First-principles data

formula	symmetry	case	method	remark	result	lab value
YC3N5	P2_1/c	-	r2SCAN	-	volume 10.0 Å³ per atom	-
Ti2Fe4Ga3	P-3m1	-	r2SCAN	-	resistivity times mean free path along worst axis 25.7 ×10⁻¹⁶ Ω m²	-
Sc3FeAl3Ge2	P-62m	-	r2SCAN	-	shear modulus 83.4 GPa; Young's modulus 197 GPa; Poisson ratio 0.18; density 4.53 g/cm³; hydrostatic bulk modulus 103 GPa; universal anisotropy index 0.13	-
P-3m1 ZrS2(0001)/F-43m AlP(110) interface	-	-	r2SCAN+rVV10 with HSE06 band edges	-	valence offset (film less substrate) -0.462 eV; conduction offset (film less substrate) -1.06 eV	-
La2Rh4Zn3	Cmce	-	r2SCAN	-	interband ε2 (3 eV) 16; interband ε2 (5 eV) 7.4	-
Mg2CdZnTe4	P-42m	-	SevenNet-0 (machine-learned potential)	-	formation energy -0.69 eV per atom	-
Cs2VI3F	Immm	-	PET-OMat-S (machine-learned potential)	without LO-TO splitting	highest zone-center phonon 266 cm⁻¹	-
Zn8Se7S	F-43m	S on Zn's site, site 16e at 0.62 0.62 0.62	r2SCAN with HSE06 band edges	further charges may be stable	transition level above valence band (+1/0) 0.33 eV; transition level below conduction band (+1/0) 2.14 eV; transition level above valence band (0/-1) 1.58 eV; transition level below conduction band (0/-1) 0.89 eV; transition level above valence band (-1/-2) 1.60 eV; transition level below conduction band (-1/-2) 0.87 eV	-
C24H28Nd2O26	P-1	(110) facet, O (out of 4 O) termination above 3 H (out of CH4O), CHO (out of CH4O), 3 O (out of 4 O) and H	r2SCAN+rVV10	-	surface energy 0.39 J/m²	-
TlNbB2O6	Pna21	-	r2SCAN	-	electrons per atom (filled shells, B 2p) 1.0; band centre from the valence band top (filled shells, B 2p) -4.55 eV; electrons per atom (filled shells, O 2p) 4.9; band centre from the valence band top (filled shells, O 2p) -2.61 eV	-
Ca2Sb2O2Se3	C2/m	p-type carriers	r2SCAN with spin–orbit coupling	The undoped crystal's own electrons and holes change the coefficient by 10 μV/K or more up to 10¹⁸ per cm³ at 600 K and up to 10¹⁹ at 900 K, and the second set's often at heavier doping and lower temperature too. Those values hang on the gap, and on giving electrons and holes the same relaxation time. r2SCAN usually makes a gap too narrow. HSE06 gives these bands a gap of 0.63 eV	Seebeck coefficient at 900 K (doping 1e+18 per cm³) 30 μV/K; Seebeck coefficient at 900 K (doping 1e+19 per cm³) 231 μV/K; Seebeck coefficient at 900 K (doping 1e+20 per cm³) 170 μV/K	-
Fe5Al	C2/m	-	r2SCAN with spin–orbit coupling	-	magnetic anisotropy field 0.19 T; magnetic hardness parameter 0.21; bound on the energy product 270 kJ/m³; spin magnetisation 2.02 T	-
C24H28B2N4Ni	P-1	-	r2SCAN+rVV10	-	electron effective mass 4.10 electron masses	-
Ba2Mg15Al2	R-3m	-	r2SCAN	-	bulk modulus 35 GPa	-
Sr2InBi5	I4/mmm	-	r2SCAN+rVV10	-	bulk modulus 45 GPa	-
amorphous Al0.5La0.5OxNy (N/(N+O) = 0.49)	-	-	r2SCAN+rVV10	a learned potential made the glass	density 5.088 g/cm³; Young's modulus 96.127 GPa; mean coordination of the cations 5.045; mean bond length 2.250 Å; formation energy -2.426 eV/atom	-
C7H5F2NO2	P2_12_12_1	-	r2SCAN+rVV10	-	electron density of states mass 9.2 m_e; effective density of conduction states at 300 K 7e+20 per cm³; distance to the next conduction band 0.00 eV; hole mass 18 m_e; hole density of states mass 14 m_e; effective density of valence states at 300 K 1.3e+21 per cm³	-
NaPuSn2Br8	P-1	-	r2SCAN+rVV10	-	energy above hull 47 meV/atom; cohesive energy 3.28 eV/atom; density 4.70 g/cm³; formation energy with spin-orbit coupling -1.296 eV/atom	-
ThO2	Pnma	-	r2SCAN	-	hydrostatic bulk modulus 169 GPa	ThO2 (Fm-3m): bulk modulus = 193 GPa (single crystal, 298 K, from ultrasonic single-crystal constants)
Ga2AlBN4	P-42m	V_N^{0} defect, 32-atom cell	vdW-DF-cx	-	net spin moment of the cell 0.999 μB; largest spin moment on one atom 0.197 μB	-
CeZnGeO	P4/nmm	-	r2SCAN	-	absorption of a small sphere in water (400 to 700 nm) 19 μm²/μm³; absorption of a small sphere in water (700 to 1350 nm) 5.9 μm²/μm³	-
Tl6SI2Cl2	C2/m	-	r2SCAN+rVV10	-	energy above hull 52 meV/atom; cohesive energy 2.84 eV/atom; density 7.15 g/cm³; formation energy with spin-orbit coupling -0.696 eV/atom	-
NaCrP2Se6	C2	-	r2SCAN+rVV10	-	other spins edge below the valence band top 0.41 eV; other spins edge above the conduction band bottom 0.80 eV	-
scheelite-type sodium rhenate(VII)	-	p-type carriers	r2SCAN with spin–orbit coupling	-	highest power factor over relaxation time (300 K) 13 ×10¹⁰ W/(m K² s); highest power factor over relaxation time (600 K) 23 ×10¹⁰ W/(m K² s); highest power factor over relaxation time (900 K) 27 ×10¹⁰ W/(m K² s)	-